Calculated properties

Q: What does LDA give for CaScSiH in P-6m2?
A: The incompressibility is 64 GPa.

Task: estimate the GGA-PBEsol result for AlB2-type lutetium diboride.
Answer: incompressibility 188 GPa

Task: estimate the r²SCAN result for ε-NiIn.
Answer: incompressibility 118 GPa

Q: What does GGA-PBEsol give for ThCr2Si2-type LaCo2Si2 in I4/mmm, No. 139?
A: The incompressibility is 132 GPa.

Q: What does r²SCAN+rVV10 give for Sr2Mg(BO3)2 in C2/m, No. 12?
A: The incompressibility is 114 GPa.

Task: estimate the r²SCAN result for Re2FeB2 in Immm, No. 71.
Answer: incompressibility 344 GPa

Q: What does r²SCAN give for GdYH4 in P4/mmm, No. 123?
A: The incompressibility is 83 GPa.

Q: What does r²SCAN give for Au7B in R-3, No. 148 (nonmagnetic calculation)?
A: The incompressibility is 144 GPa.

Task: estimate the r²SCAN result for yttrium diselenide in P2_1/c, No. 14.
Answer: incompressibility 75 GPa

Task: estimate the r²SCAN result for Ba2MgF6 in I4/mmm.
Answer: incompressibility 68 GPa

Q: What does GGA-PBEsol give for L21 ScAu2Al?
A: The incompressibility is 132 GPa.

Q: What does GGA-PBE give for SrMgPd in Pnma, No. 62?
A: The incompressibility is 42 GPa.

Task: estimate the r²SCAN+rVV10 result for CaBeSi in P6_3/mmc, No. 194.
Answer: incompressibility 67 GPa

Task: estimate the GGA-PBEsol result for Nb2CN in P4/mmm, No. 123.
Answer: incompressibility 329 GPa

Task: estimate the r²SCAN result for Ta3Ni3BeB2 in P-62m, No. 189.
Answer: incompressibility 261 GPa

Task: estimate the r²SCAN result for FeScF6 in Fm-3m, No. 225.
Answer: incompressibility 106 GPa

Task: estimate the GGA-PBEsol result for cubic rubidium selenide.
Answer: incompressibility 15 GPa

Q: What does GGA-PBEsol give for PrPd5Cu2 in I4/mmm, No. 139?
A: The incompressibility is 152 GPa.

Q: What does GGA-PBEsol give for ScYAl2N4 in R3m, No. 160?
A: The incompressibility is 212 GPa.

Task: estimate the Stillinger-Weber (force field) result for wurtzite CdTe in P63mc.
Answer: incompressibility 28 GPa
In experiments on CdTe (cubic ZnS type, F-43m), the bulk modulus is 42 GPa (mean cation polyhedral modulus, equals crystal's by symmetry).

Q: What does GGA-PBEsol give for ordered PbS0.5Se0.5 in P3m1, No. 156?
A: The incompressibility is 39 GPa.

Task: estimate the PBE+D3(BJ) result for brucite MgH2O2 (+3.6% shear, axes [11-20] and [1-100]).
Answer: incompressibility 56 GPa
In experiments on MgH2O2 (brucite (CdI2-type, trigonal), P-3m1), the bulk modulus is 39.6 GPa (300 K, synchrotron powder X-ray diffraction under pressure).

Task: estimate the PET-OMAD-S (machine-learned potential) result for SrHg in Pm-3m, No. 221.
Answer: incompressibility 31 GPa

Q: What does r²SCAN+rVV10 give for RuPo2 in C2/m, No. 12?
A: The incompressibility is 74 GPa.

Task: estimate the r²SCAN result for NbMo3 in P2/m, No. 10.
Answer: incompressibility 248 GPa

Q: What does r²SCAN give for Re2FeCoB2 in Pmc2_1, No. 26 (nonmagnetic calculation)?
A: The incompressibility is 377 GPa.

Q: What does r²SCAN+rVV10 give for Na2MnTe2 in Ibam, No. 72?
A: The incompressibility is 24 GPa.

Q: What does r²SCAN+rVV10 give for K2TlBi in Fm-3m?
A: The incompressibility is 19 GPa.

Q: What does r²SCAN give for Pr2CoCrO6 in P2_1/c, No. 14?
A: The incompressibility is 183 GPa.

Q: What does GGA-PBEsol give for KZnAs in P6_3/mmc, No. 194?
A: The incompressibility is 35 GPa.

Q: What does r²SCAN+rVV10 give for RbTl2NbO4 in Imm2, No. 44?
A: The incompressibility is 25 GPa.

Q: What does GGA-PBEsol give for layered LiRhO2 in R-3m, No. 166 (+0.8% uniaxial strain parallel to [11-20])?
A: The incompressibility is 129 GPa.